Simulation summary

| formula | symmetry | theory | result | experiment |
|---|---|---|---|---|
| tetragonal lanthanum manganese copper nitride (La<sub>2</sub>MnCuN) | #123 | r2SCAN+SOC | MAE/V -0.49 MJ/m³; MAE -0.31 meV per magnetic atom | - |
| orthorhombic francium actinium manganese selenide (FrAcMnSe<sub>3</sub>) | #63 | r2SCAN+SOC | MAE/V 0.097 MJ/m³; MAE 0.13 meV per magnetic atom | - |
| Ni9Cu2Ga | P4/mmm | r2SCAN+SOC | MAE/V 0.19 MJ/m³; MAE 0.018 meV per magnetic atom; anisotropy field 1.2 T; magnetic hardness parameter κ 1.25; theoretical maximum energy product 31 kJ/m³; spin-only magnetisation 0.40 T | - |
| hexagonal WCo<sub>2</sub> intermetallic | #194 | r2SCAN+SOC | MAE/V -5.58 MJ/m³; MAE -0.64 meV per magnetic atom; spin-only magnetisation 1.10 T | - |
| hexagonal technetium bromide (TcBr<sub>3</sub>) | #193 | r2SCAN+SOC | MAE/V 1.25 MJ/m³ | - |
| tetragonal FeCuAl<sub>2</sub> intermetallic | #123 | r2SCAN+SOC | MAE/V -0.44 MJ/m³; MAE -0.14 meV per magnetic atom | - |
| NiAs-type CrSb | - | r2SCAN+SOC | MAE/V 1.42 MJ/m³; MAE 0.37 meV per magnetic atom | - |
| monoclinic Ni<sub>5</sub>Pd<sub>7</sub> intermetallic | #12 | r2SCAN+SOC | MAE/V 0.74 MJ/m³; MAE 0.15 meV per magnetic atom; anisotropy field 3.7 T; magnetic hardness parameter κ 1.93; theoretical maximum energy product 50 kJ/m³; spin-only magnetisation 0.50 T | - |
| hexagonal barium ruthenium oxide (Ba<sub>5</sub>Ru<sub>2</sub>O<sub>10</sub>) | #194 | r2SCAN+SOC | MAE/V -0.21 MJ/m³ | - |
| MnRhSn | P63/mmc | r2SCAN+SOC | MAE/V 1.22 MJ/m³; MAE 0.38 meV per magnetic atom; anisotropy field 3.2 T; magnetic hardness parameter κ 1.29; theoretical maximum energy product 183 kJ/m³; spin-only magnetisation 0.96 T | - |
| Co5Pt4 | I4/mmm | r2SCAN+SOC | MAE/V 7.27 MJ/m³; MAE 1.1 meV per magnetic atom; anisotropy field 16 T; magnetic hardness parameter κ 2.63; theoretical maximum energy product 262 kJ/m³; spin-only magnetisation 1.15 T | - |
| orthorhombic Cr<sub>2</sub>Rh<sub>5</sub>Ir intermetallic | #38 | r2SCAN+SOC | MAE/V 2.54 MJ/m³; MAE 0.86 meV per magnetic atom | - |
| tetragonal Mn<sub>2</sub>Pt<sub>9</sub>Ga intermetallic | #123 | r2SCAN+SOC | MAE/V 0.72 MJ/m³; MAE 0.41 meV per magnetic atom; anisotropy field 3.1 T; magnetic hardness parameter κ 1.60; theoretical maximum energy product 71 kJ/m³; spin-only magnetisation 0.60 T | - |
| MnZn5 | Cmmm | r2SCAN+SOC | MAE/V 0.24 MJ/m³; MAE 0.12 meV per magnetic atom | - |
| tetragonal lanthanum manganese nickel germanide (LaMnNiGe<sub>2</sub>) | #119 | r2SCAN+SOC | MAE/V -0.36 MJ/m³; spin-only magnetisation 0.52 T | - |
| tetragonal Ni<sub>3</sub>Pd intermetallic | #139 | r2SCAN+SOC | MAE/V 0.20 MJ/m³; MAE 0.020 meV per magnetic atom; anisotropy field 0.76 T; magnetic hardness parameter κ 0.75; theoretical maximum energy product 90 kJ/m³; spin-only magnetisation 0.67 T | Ni0.75Pd0.25 (alloy, Fm-3m): saturation moment per atom 0.59 μB |
| tetragonal MnRh<sub>2</sub>Ir intermetallic | #139 | r2SCAN+SOC | MAE/V -4.30 MJ/m³; MAE -1.5 meV per magnetic atom | - |
| monoclinic RhPt<sub>6</sub>Au intermetallic | #12 | r2SCAN+SOC | MAE/V 2.24 MJ/m³; MAE 1.7 meV per magnetic atom; anisotropy field 18 T; magnetic hardness parameter κ 5.29; theoretical maximum energy product 20 kJ/m³; spin-only magnetisation 0.32 T | - |
| rhombohedral cobalt sulfide (Co<sub>3</sub>S<sub>8</sub>) | #148 | r2SCAN+SOC | MAE/V 0.033 MJ/m³; MAE 0.011 meV per magnetic atom; spin-only magnetisation 0.07 T | - |
| tetragonal strontium cobalt gold nitride (Sr<sub>2</sub>CoAuN) | #123 | r2SCAN+SOC | MAE/V 1.49 MJ/m³; MAE 0.97 meV per magnetic atom | - |
| LaCo9Ge4 | I4/mcm | r2SCAN+SOC | MAE/V 0.55 MJ/m³; MAE 0.072 meV per magnetic atom; anisotropy field 1.7 T; magnetic hardness parameter κ 1.01; theoretical maximum energy product 135 kJ/m³; spin-only magnetisation 0.82 T | - |
| Zr2CoAu | Amm2 | r2SCAN+SOC | MAE/V 1.28 MJ/m³; MAE 0.59 meV per magnetic atom | - |
| tetragonal VFeIr<sub>6</sub> intermetallic | #123 | r2SCAN+SOC | MAE/V 1.04 MJ/m³; MAE 0.72 meV per magnetic atom | - |
| CoRhPd | I4mm | r2SCAN+SOC | MAE/V 0.36 MJ/m³; MAE 0.092 meV per magnetic atom; anisotropy field 0.91 T; magnetic hardness parameter κ 0.67; theoretical maximum energy product 203 kJ/m³; spin-only magnetisation 1.01 T | - |
| hexagonal barium manganese hafnium oxide (Ba<sub>3</sub>Mn<sub>2</sub>HfO<sub>9</sub>) | #194 | r2SCAN+SOC | MAE/V -0.15 MJ/m³; MAE -0.091 meV per magnetic atom | - |
| tetragonal MnRhSn<sub>4</sub> intermetallic | #97 | r2SCAN+SOC | MAE/V -0.65 MJ/m³; MAE -0.49 meV per magnetic atom | - |
| tetragonal RhPd<sub>12</sub>Cu<sub>3</sub> intermetallic | #123 | r2SCAN+SOC | MAE/V -0.18 MJ/m³; MAE -0.25 meV per magnetic atom; spin-only magnetisation 0.19 T | - |
| orthorhombic FeAsSe | #31 | r2SCAN+SOC | MAE/V 0.24 MJ/m³; MAE 0.073 meV per magnetic atom | - |
| trigonal CaMn<sub>2</sub>Bi<sub>2</sub> intermetallic | #164 | r2SCAN+SOC | MAE/V -2.91 MJ/m³; MAE -1.3 meV per magnetic atom | - |
| TiV2Se4 | Fdd2 | r2SCAN+SOC | MAE/V 0.069 MJ/m³; MAE 0.030 meV per magnetic atom | - |
| tetragonal scandium manganese iridium silicide (Sc<sub>2</sub>MnIr<sub>3</sub>Si<sub>4</sub>) | #115 | r2SCAN+SOC | MAE/V 1.16 MJ/m³; MAE 1.1 meV per magnetic atom | - |
| Y2FeSi2 | Immm | r2SCAN+SOC | MAE/V 0.13 MJ/m³; MAE 0.080 meV per magnetic atom | - |